Experimental results

As measured, HoRhSn (P-62m, Z = 3, single crystal, single-crystal X-ray diffraction) is found to have a unit cell volume of 185.9 Å³.
As measured, AgAuZn2 (L2_1 Cu2MnAl type, Fm-3m, Z = 4, slow cooled to room temperature) is found to have a unit cell volume of 249.6 Å³.
As measured, C8H2Cd3O10 (C2/m, 92 atoms per cell, 291 K, diffraction) is found to have a unit cell volume of 1077 Å³.
ZrAs2 (Pnma, 12 atoms per cell, single crystal, 170 K, single-crystal X-ray diffraction) was studied experimentally, and its unit cell volume equals 225.9 Å³.
As measured, CdGeP2 (I-42d, 16 atoms per cell, diffraction) is found to have a unit cell volume of 354.4 Å³.
PBr5 (Pbcm, 24 atoms per cell, diffraction) was studied experimentally, and its unit cell volume equals 787.8 Å³.
Cr2S3 (rhombohedral, R-3, hexagonal axes, Z = 6) was studied experimentally, and its unit cell volume equals 509.2 Å³.
AgBr (sodium chloride structure, Fm-3m, 8 atoms per cell, 298 K) was studied experimentally, and its unit cell volume equals 192.1 Å³.